First-principles data

Rb$_2$Se$_4$Te in C2/m by r²SCAN+rVV10 => bulk modulus B$_0$ 21 GPa
MoZn5 in Cmmm by r2SCAN => bulk modulus B$_0$ 130 GPa
Ca$_3$Mg$_2$Sb$_4$ in C2/m by r²SCAN+rVV10 => bulk modulus B$_0$ 39 GPa
Y2C electride in R-3m by r²SCAN+rVV10 => bulk modulus B$_0$ 67 GPa
GePtS3Se in C2/m by PET-OMAD-S (machine-learned potential) => bulk modulus B$_0$ 52 GPa
GeLiY in P$\bar{6}$2m by r²SCAN+rVV10 => bulk modulus B$_0$ 65 GPa
C12H12CdO6 in C2221 by r²SCAN+rVV10 => bulk modulus B$_0$ 18 GPa
Sn3PbS8 in R-3 by PBEsol => bulk modulus B$_0$ 44 GPa
AuCu$_2$GeS$_4$ in I$\bar{4}$2m by r2SCAN => bulk modulus B$_0$ 83 GPa
AlNiRu$_2$ in P4/mmm by optPBE-vdW => bulk modulus B$_0$ 220 GPa
Nb4H3Se2S6 in P63/mmc by LDA => bulk modulus B$_0$ 63 GPa
rock-salt LaTe in Fm-3m by r2SCAN => bulk modulus B$_0$ 58 GPa; vs experiment: bulk modulus = 55 GPa
CuPd$_4$Sc$_2$Sn in R$\bar{3}$m by r2SCAN => bulk modulus B$_0$ 139 GPa
SbSn$_5$Y$_8$ in I$\bar{4}$ by r2SCAN => bulk modulus B$_0$ 64 GPa
O$_4$PSn in C2 by r2SCAN => bulk modulus B$_0$ 33 GPa
Fe2(C2O4)(HPO4)2·4H2O in P21/c by r²SCAN+U+rVV10 => bulk modulus B$_0$ 41 GPa
CHf$_2$Sc$_2$Sn$_2$ in I4/mmm by r2SCAN => bulk modulus B$_0$ 100 GPa
As$_2$BiP$_3$Y$_6$ in C2/m by r2SCAN => bulk modulus B$_0$ 80 GPa
CoReTi$_2$ in Fm$\bar{3}$m by r2SCAN => bulk modulus B$_0$ 200 GPa
zinc-blende AsIn in F$\bar{4}$3m by rVV10 => bulk modulus B$_0$ 48 GPa; vs experiment: bulk modulus = 59.2 GPa (4-coordinated)
Ruddlesden-Popper Al$_2$La$_2$O$_7$Sr by r2SCAN => bulk modulus B$_0$ 177 GPa; vs experiment: bulk modulus = 137 GPa
BaCuF5 in Immm by r2SCAN => bulk modulus B$_0$ 54 GPa
BaBe3O4 in P-62c by r2SCAN => bulk modulus B$_0$ 144 GPa
B$_4$FeO$_7$ in P2$_1$/m by r²SCAN+U => bulk modulus B$_0$ 229 GPa
NbO$_7$V$_2$ in Pa$\bar{3}$ by r²SCAN+U => bulk modulus B$_0$ 86 GPa
C$_{30}$H$_{30}$N$_2$O$_{16}$Y$_2$ in P$\bar{1}$ by r²SCAN+rVV10 => bulk modulus B$_0$ 22 GPa
Gd2Zr2O7 in Fd-3m by r2SCAN => bulk modulus B$_0$ 177 GPa; vs experiment: bulk modulus = 178 GPa (pyrochlore)
B$_4$Co$_4$Y in P4$_2$/nmc by r2SCAN => bulk modulus B$_0$ 235 GPa
Al$_2$InO$_6$Sc in P$\bar{3}$m1 by r2SCAN => bulk modulus B$_0$ 209 GPa
Al$_9$Ir$_3$MoPt$_3$W$_8$ in P1 by PET-OMAD-S (machine-learned potential) => bulk modulus B$_0$ 223 GPa
GeMn$_8$V$_7$ in Pm$\bar{3}$m by r2SCAN => bulk modulus B$_0$ 95 GPa
Zr2CuAl2 in C2/m by r2SCAN => bulk modulus B$_0$ 120 GPa